We ran r2SCAN+rVV10 on Zn₃(OH)₂Se₂ in Fdd2 and found that its bulk modulus is 64 GPa.
Experimentally, GeSb2Te4 (alloy, R-3m) has a thermal conductivity of 1.4 W/(m K) (in the basal plane, 300 K, less the electrons' part, total conductivity less Wiedemann-Franz electronic part) and a thermal conductivity of 0.4 W/(m K) (along c, 300 K, less the electrons' part, total conductivity less Wiedemann-Franz electronic part). When GeSb2Te4 in R3m (at 300 K) is calculated with r2SCAN+rVV10, the lattice thermal conductivity (a) is 1.8 W/(m K), the lattice thermal conductivity (b) is 1.8 W/(m K) and the lattice thermal conductivity (c) is 0.50 W/(m K).
We ran r²SCAN on Ba₂Sr₂In in I4/mmm and found that its elastic constant (C11) is 25.9 GPa, its elastic constant (C12) is 8.5 GPa, its elastic constant (C13) is 9.3 GPa, its elastic constant (C33) is 16.1 GPa, its elastic constant (C44) is 9.9 GPa and its elastic constant (C66) is 9.1 GPa.
When CoRh4Si2 in R-3m is calculated with r²SCAN, the density is 9.24 g/cm³, the energy above competing phases is 46 meV/atom, the cohesive energy is 5.69 eV/atom and the states at Fermi level is 0.49 per eV per atom.
When I41md NbP(001) on Fd-3m ZrMo2(100) is calculated with r2SCAN+rVV10, the shortest distance across is 2.51 Å.
When TiIr₂Sn in I4/mmm is calculated with HSE06, the computed band gap is 0.00 eV.
When BaPtAl₄ in Pmma is calculated with r²SCAN, the mean Bader charge (Ba) is 1.15 e, the mean Bader charge (Pt) is -4.63 e and the mean Bader charge (Al) is 0.87 e.
When SrCdInBi₂ (0001) in R3̄m is calculated with r²SCAN, the work function is 3.93 eV.